Simulation summary

When LaSi2TaO8 (I-4m2) is calculated with HSE06 hybrid DFT, the theoretical Eg^dir is 4.755 eV and the hole effective mass (harmonic mean over directions) is 1.196 m_0.
We ran r2SCAN meta-GGA on chalcostibite CuSbS2 (-2.4% [010] uniaxial strain) and found that its theoretical Eg^dir is 1.151 eV. In experiments on unstrained CuSbS2 (Pnma), the smallest direct gap is 1.45 eV (powder, diffuse reflectance).
When Cu2ZnSnSe3Te (No. 8) (+1.2% isotropic strain within the (001) plane) is calculated with HSEsol+SOC (remark: doubtful), the theoretical Eg^dir is 0.287 eV.
We ran HSE06 hybrid DFT on SrSnSe2 (strontium tin selenide) (No. 8) and found that its theoretical Eg^dir is 0.782 eV.
When SnPbMg2Se2Te2 (No. 156) is calculated with DFT-LDA, the theoretical Eg^dir is 1.188 eV.
When palmierite-type Sr3V2O8 (-1.5% [1-100] uniaxial strain) is calculated with r2SCAN meta-GGA, the theoretical Eg^dir is 4.202 eV. As measured, unstrained Sr3V2O8 (R-3m) has a band gap of 3.45 eV (powder, 295 K, UV-visible diffuse reflectance).
When ordered Si0.5Sn0.5O2 (No. 65) is calculated with mBJ, the theoretical Eg^dir is 3.943 eV.
When RbLiSe (P4/nmm) (on the lattice of KLiSe) is calculated with GW (G0W0@PBE), the theoretical Eg^dir is 4.452 eV.
We ran LDA (VWN) on Al3BN4 (P-43m) (-0.5% biaxial strain in the (110) plane) and found that its theoretical Eg^dir is 3.250 eV.
When CdSnSiO5 (No. 15) (-2.4% strain along the [001] axis, no transverse cell relaxation) is calculated with HSEsol, the theoretical Eg^dir is 4.236 eV.
When AlPO4 (P21) is calculated with HISS+SOC, the theoretical Eg^dir is 8.332 eV.
When MgCN2 (No. 166) (+1% isotropic strain within the (11-20) plane) is calculated with HSE06 hybrid DFT, the theoretical Eg^dir is 5.886 eV, the strain energy is 1.815 meV/atom and the average in-plane normal stress (+ tensile, − compressive) is 2.889 GPa.
We ran r2SCAN0 on CdZnSe2 (P-4m2) (-2% biaxial strain in the (001) plane) and found that its theoretical Eg^dir is 2.748 eV. In the lab, unstrained CdZnSe2 (alloy, F-43m) shows a band gap of 2.1 eV (experimental value quoted from Adachi's 2009 compilation).
We ran r2SCANh on SnSb4Se7 (No. 164) (remark: doubtful) and found that its theoretical Eg^dir is 0.459 eV.
We ran HSE06 hybrid DFT on Pb5Sn2Se7 (Immm) (Immm order with 43% unlike pairs) and found that its theoretical Eg^dir is 0.311 eV.
We ran HSE12 on Ga3GeCN3 (No. 6) (under 3 GPa pressure) and found that its theoretical Eg^dir is 3.761 eV.